Simulation summary

Q: What does r²SCAN with HSE06 band edges give for interstitial O in CaSnO3 (Pnma) (in the growth that favours it most)?
A: The defect formation energy at the valence band maximum (q = +1) is 1.98 eV, the defect formation energy at the valence band maximum (q = 0) is 3.17 eV, the defect formation energy at the valence band maximum (q = -1) is 6.67 eV and the defect formation energy at the valence band maximum (q = -2) is 9.84 eV.

Q: What does r²SCAN give for TiTa$_4$Nb$_3$ (#47)?
A: The formation enthalpy is 0.03 eV per atom.

Q: What does r²SCAN+rVV10 give for Ba$_3$Sb$_2$S$_7$ (#15) (at 300 K)?
A: The frequency at 50% cumulative lattice thermal conductivity for 100 nm grains is 30 cm-1 and the frequency at 90% cumulative lattice thermal conductivity for 100 nm grains is 75 cm-1.

Task: estimate the r²SCAN+U result for TiVO$_4$ (#31).
Answer: mean V spin moment together with the spin it induces in its surroundings 1 μB

Task: estimate the HSE06 result for Sn$_4$Te$_3$S (#31).
Answer: calculated minimum direct energy gap 0.29 eV, calculated band-gap energy (incl. SOC) 0.19 eV and calculated smallest same-k valence-to-conduction gap with SOC 0.19 eV

Q: What does r²SCAN+U give for BaFeBP2O9 (P-1)?
A: The cell volume per atom is 12.3 Å³ per atom.

Task: estimate the r²SCAN result for NaTaO$_3$ (#161).
Answer: ε(0) 90.8
Experiment gives NaTaO3 (Pnma) a static permittivity of 113.8 (polycrystal, microwave measurement at 3.52 GHz).

Task: estimate the rSCAN result for Hf$_2$Ir$_5$Mn (#38) (remark: doubtful: it includes the strain energy of another functional's geometry).
Answer: formation enthalpy -0.79 eV per atom